PBE+D3(BJ) predicts that B2 ClK in Pm3̄m, No. 221 has a volume of 26.5 Å³/atom. In experiments on ClK (Fm-3m), the volume is 30.94 Å³/atom (diffraction). r²SCAN gives Ag₂BaCuTe₃ in C2/m, No. 12 a volume of 27.6 Å³/atom. r²SCAN predicts that BeS₂Zn in P4̄m2, No. 115 has a volume of 16.9 Å³/atom. r2SCAN+rVV10 gives AgBi₂K₄Pb in Pm, No. 6 a volume of 36.6 Å³/atom. DFT-LDA gives B₆P in R3̄m, No. 166 (P = 4.5 GPa) a volume of 8.3 Å³/atom. GGA-PBEsol gives C15 LaNi₂ in Fd3̄m, No. 227 a volume of 15.8 Å³/atom. When it is measured, the volume is 16.56 Å³/atom (diffraction). r²SCAN predicts that Au₂InLi₄Sn in I4̄2d, No. 122 has a volume of 17.0 Å³/atom. DFT-LDA predicts that InNaS₂ in R3̄m, No. 166 has a volume of 20.2 Å³/atom. In experiments on it, the volume is 20.76 Å³/atom (diffraction). GGA-PBEsol predicts that zircon-type LuO₄V in I4₁/amd, No. 141 (P = 3 GPa) has a volume of 12.5 Å³/atom. Experimentally, LuO4V (I41/amd) at ambient pressure has a volume of 12.80 Å³/atom (298 K, diffraction). PET-OMAD-S (machine-learned potential) predicts that wurtzite TeZn has a volume of 28.0 Å³/atom. As measured, TeZn (P63mc) has a volume of 27.59 Å³/atom (diffraction). r2SCAN+rVV10 gives AsBaBiCu in I4/mmm, No. 139 a volume of 27.2 Å³/atom. r²SCAN gives ScMoRu2 in Fm-3m a volume of 15.3 Å³/atom. r²SCAN predicts that Co₂HfSi in P6₃/mmc, No. 194 has a volume of 13.4 Å³/atom. r²SCAN predicts that Co₄FeSc in F4̄3m, No. 216 has a volume of 12.6 Å³/atom. r²SCAN predicts that BaIn₂La in I4/mmm, No. 139 has a volume of 33.9 Å³/atom. r²SCAN gives Sc5As3P in P63/mcm a volume of 19.0 Å³/atom.